{"compound": "Ba2Mn2Bi2O", "space_group": "P63/mmc", "method": "r²SCAN+rVV10", "pressure shift rate of the highest-frequency vibrational mode [cm-1/GPa]": 5.8, "Gruneisen parameter of the highest phonon mode": 0.41, "minimum of −∂ln ω_i/∂ln V over modes with ω_i ≥ 50 cm-1": 0.41, "B_0 [GPa]": 44}
{"compound": "BaMg2As2O8", "space_group": "R-3, no. 148", "method": "r²SCAN", "pressure shift rate of the highest-frequency vibrational mode [cm-1/GPa]": 5.0, "Gruneisen parameter of the highest phonon mode": 0.29, "minimum of −∂ln ω_i/∂ln V over modes with ω_i ≥ 50 cm-1": 0.1, "B_0 [GPa]": 53}
{"compound": "BiTeO4", "space_group": "C2", "method": "r²SCAN", "pressure shift rate of the highest-frequency vibrational mode [cm-1/GPa]": 4.8, "Gruneisen parameter of the highest phonon mode": 0.52, "B_0 [GPa]": 80}
{"compound": "CoW2B2", "space_group": "Immm, no. 71", "method": "r²SCAN", "pressure shift rate of the highest-frequency vibrational mode [cm-1/GPa]": 2.9, "Gruneisen parameter of the highest phonon mode": 1.58, "minimum of −∂ln ω_i/∂ln V over modes with ω_i ≥ 50 cm-1": 1.54, "B_0 [GPa]": 358}
{"compound": "Gd4Ba3O9", "space_group": "R32, no. 155", "method": "r²SCAN", "pressure shift rate of the highest-frequency vibrational mode [cm-1/GPa]": 7.8, "Gruneisen parameter of the highest phonon mode": 1.29, "minimum of −∂ln ω_i/∂ln V over modes with ω_i ≥ 50 cm-1": 0.3, "B_0 [GPa]": 106}
{"compound": "CsCl-type iron monosilicide", "method": "r²SCAN", "pressure shift rate of the highest-frequency vibrational mode [cm-1/GPa]": 3.2, "Gruneisen parameter of the highest phonon mode": 2.55, "minimum of −∂ln ω_i/∂ln V over modes with ω_i ≥ 50 cm-1": 2.55, "B_0 [GPa]": 268, "lab value": "bulk modulus = 225 GPa (powder, experimental equation of state to 67 GPa)"}
{"compound": "Nb5Ge3B", "space_group": "P63/mcm", "method": "r²SCAN", "pressure shift rate of the highest-frequency vibrational mode [cm-1/GPa]": 3.3, "Gruneisen parameter of the highest phonon mode": 1.12, "minimum of −∂ln ω_i/∂ln V over modes with ω_i ≥ 50 cm-1": 0.6, "B_0 [GPa]": 198}
{"compound": "Pd2LaSi2", "space_group": "I4/mmm, no. 139", "method": "r²SCAN", "pressure shift rate of the highest-frequency vibrational mode [cm-1/GPa]": 8.2, "Gruneisen parameter of the highest phonon mode": 2.91, "minimum of −∂ln ω_i/∂ln V over modes with ω_i ≥ 50 cm-1": 1.6, "B_0 [GPa]": 127}
{"compound": "t-barium tetrafluorostannate", "method": "r²SCAN+rVV10", "pressure shift rate of the highest-frequency vibrational mode [cm-1/GPa]": 1.7, "Gruneisen parameter of the highest phonon mode": 0.12, "minimum of −∂ln ω_i/∂ln V over modes with ω_i ≥ 50 cm-1": 0.12, "B_0 [GPa]": 33}
{"compound": "VZnO3", "space_group": "Cmcm, no. 63", "method": "r²SCAN+U", "pressure shift rate of the highest-frequency vibrational mode [cm-1/GPa]": 6.9, "Gruneisen parameter of the highest phonon mode": 0.93, "minimum of −∂ln ω_i/∂ln V over modes with ω_i ≥ 50 cm-1": -8.8, "B_0 [GPa]": 133}
{"compound": "HoSI", "space_group": "Pmmn, no. 59", "method": "r²SCAN+rVV10", "pressure shift rate of the highest-frequency vibrational mode [cm-1/GPa]": 5.2, "Gruneisen parameter of the highest phonon mode": 0.25, "minimum of −∂ln ω_i/∂ln V over modes with ω_i ≥ 50 cm-1": -0.07, "B_0 [GPa]": 16}
{"compound": "Zr2Ni2Sn", "space_group": "P42/mnm", "method": "r²SCAN", "pressure shift rate of the highest-frequency vibrational mode [cm-1/GPa]": 2.6, "Gruneisen parameter of the highest phonon mode": 1.49, "minimum of −∂ln ω_i/∂ln V over modes with ω_i ≥ 50 cm-1": 1.0, "B_0 [GPa]": 144}